Values from experiment

BeTe (zincblende (B3), F-43m, 8 atoms per cell) | measured | unit cell volume 173.7 Å³, or 21.72 Å³ per atom
KBeP3O9 (P212121, 56 atoms per cell, diffraction) | measured | unit cell volume 770.9 Å³, or 13.77 Å³ per atom
Mn (α, I-43m, 58 atoms per cell, 298 K, average of several determinations) | measured | unit cell volume 708 Å³, or 12.21 Å³ per atom
CaO (Fm-3m, 8 atoms per cell, diffraction) | measured | unit cell volume 111.4 Å³, or 13.93 Å³ per atom
YCrO4 (I41/amd, Z = 4, diffraction) | measured | unit cell volume 316.2 Å³, or 13.17 Å³ per atom
HoMo16O44 (R-3, hexagonal axes, 183 atoms per cell, 293 K, diffraction) | measured | unit cell volume 2755 Å³, or 15.05 Å³ per atom
LiAlGe (F-43m, 12 atoms per cell, 293 K, diffraction) | measured | unit cell volume 213.7 Å³, or 17.81 Å³ per atom
H3C2S2 (P21/c, Z = 4, 293 K, diffraction) | measured | unit cell volume 377.1 Å³, or 13.47 Å³ per atom
FeHO2 (Pmn21, Z = 2, diffraction) | measured | unit cell volume 65.51 Å³, or 8.19 Å³ per atom
Y2Ni3Si5 (Ibam, Z = 4, X-ray diffraction) | measured | unit cell volume 600.9 Å³, or 15.02 Å³ per atom
CeIr2B2 (Fddd, 40 atoms per cell, diffraction) | measured | unit cell volume 600.9 Å³, or 15.02 Å³ per atom
RbYbO2 (R-3m, hexagonal axes, Z = 3, diffraction) | measured | unit cell volume 193.8 Å³, or 16.15 Å³ per atom
Ge2W (Pnma, Z = 4, ICSD cell quoted in a database entry) | measured | unit cell volume 188.3 Å³, or 15.70 Å³ per atom
HgCl (I4/mmm, 8 atoms per cell) | measured | unit cell volume 217.4 Å³, or 27.17 Å³ per atom
RhTe2 (pyrite, Pa-3, 12 atoms per cell, polycrystal) | measured | unit cell volume 267.5 Å³, or 22.29 Å³ per atom
TbVO4 (zircon, I41/amd, 24 atoms per cell) | measured | unit cell volume 325.9 Å³, or 13.58 Å³ per atom